In the gas phase, Y has an electron affinity of 30 kJ/mol as a free atom. Zr has an electron affinity of 42 kJ/mol.